| compound | space group | experimental value | theory | remark | net magnetic moment μ [μB per atom] |
|---|---|---|---|---|---|
| LiSc2Os | Fm-3m, No. 225 | - | DFT-r2SCAN | - | 0.0 |
| 3C-BaRuO3 | - | saturation moment per atom = 0.16 μB (3C cubic perovskite) | DFT-r2SCAN | - | 0.4 |
| NaUBr6 | C2/c, No. 15 | - | r²SCAN+rVV10 | - | 0.0 |
| KBaUBr6 | P-31c, No. 163 | - | r²SCAN+U | - | 0.3 |
| Ba5NiBi3 | P63/mcm | - | DFT-r2SCAN | the magnetic order is undecided | 0.1 |
| MoTc2Si | P42/mmc | - | DFT-r2SCAN | - | 0.0 |
| AgBiF4 | P4/mmm, No. 123 | - | r²SCAN+rVV10 | - | 0.0 |
| MnFe4Pt3 | Pmm2 | - | DFT-PBEsol | not the ground state; doubtful | 1.0 |